First-principles data

- Sc2Rh5GaB2 (space group P4/mbm), (210) surface, ending in Rh2B2 over Rh and, on the other side, ending in Sc over Sc and Rh3Ga: r2SCAN average surface formation energy 2.34 J m-2, isotropic part of the mean tensile surface stress 1.6 N/m
- tetragonal MgO2Zn (space group I-42d), (001) biaxial strain, ε = +0.75%: evGW@r2SCAN calculated smallest valence-to-conduction band gap at the same k-point 5.044 eV; vs observed: MgO2Zn (alloy, P63mc): band gap 4.5 eV (film)
- cubic InLaYZn (space group F-43m): r2SCAN average volume of lanthanum atoms by Bader partitioning 25.2 Å3, average volume of yttrium atoms by Bader partitioning 19.1 Å3, average volume of zinc atoms by Bader partitioning 27.6 Å3, average volume of indium atoms by Bader partitioning 36.1 Å3
- cubic MoV3 (space group Fm-3m): r2SCAN free-carrier plasma energy without interband screening 5.20 eV, lowest-energy plasmon 10.80 eV, total solar absorptance of an opaque surface 35 %, luminous transmittance of a 10 nm thick film 16 %, interband ε_2 averaged over 800–2500 nm 52
- FeGa3 (space group P42/mnm): r2SCAN orientationally averaged static dielectric constant ε(0) 39.5, average polar optical phonon (POP) energy 34 meV, average phonon energy ⟨ħω⟩ 23 meV
- YBiOS2 (space group P4/nmm): r2SCAN+rVV10 number of 2p electrons per oxygen atom in filled states 4.9, occupied O 2p band centre relative to the VBM -2.81 eV, number of 3p electrons per sulfur atom in filled states 4.7, occupied S 3p band centre relative to the VBM -2.36 eV
- monoclinic NiPS3 (space group C2/m): r2SCAN0 a 5.859 Å, lattice constant b 10.149 Å, cell parameter along the c axis 6.954 Å, unit cell parameter beta 106.54 °; vs observed: a = 5.816, b = 10.074, c = 6.621 Å (monoclinic layered, single crystal, 293 K, single-crystal XRD, on the paper's own axes)
- BaCa2Mg9 (space group R-3m): r2SCAN Im ε_inter at ħω = 0.5 eV 91, Im ε_inter at ħω = 0.75 eV 61, Im ε_inter at ħω = 1 eV 40, Im ε_inter at ħω = 1.25 eV 27, Im ε_inter at ħω = 1.5 eV 15, Im ε_inter at ħω = 2 eV 11
- trigonal CdMgSTe (space group P3m1): HSE06 calculated smallest valence-to-conduction band gap at the same k-point 1.550 eV
- tetragonal GeIn2PdSr (space group I4mm): r2SCAN mean Bader effective charge Q_B of Sr 1.41 e, mean Bader effective charge Q_B of Pd -0.97 e, mean Bader effective charge Q_B of In 0.20 e, mean Bader effective charge Q_B of Ge -0.84 e
- orthorhombic BrHTl (space group Immm): PET-MAD-S 1.6 (machine-learned potential) lowest q = 0 optical phonon frequency ν_opt (minus sign if imaginary) 21.95 1/cm
- orthorhombic AsCoNi (space group Amm2): r2SCAN number of 3d electrons per cobalt atom in filled states 7.9, normalized first moment of the occupied Co 3d projected density of states about E_F -1.92 eV, number of 3d electrons per nickel atom in filled states 8.9, normalized first moment of the occupied Ni 3d projected density of states about E_F -2.50 eV, number of 4s electrons per arsenic atom in filled states 1.6, normalized first moment of the occupied As 4s projected density of states about E_F -12.85 eV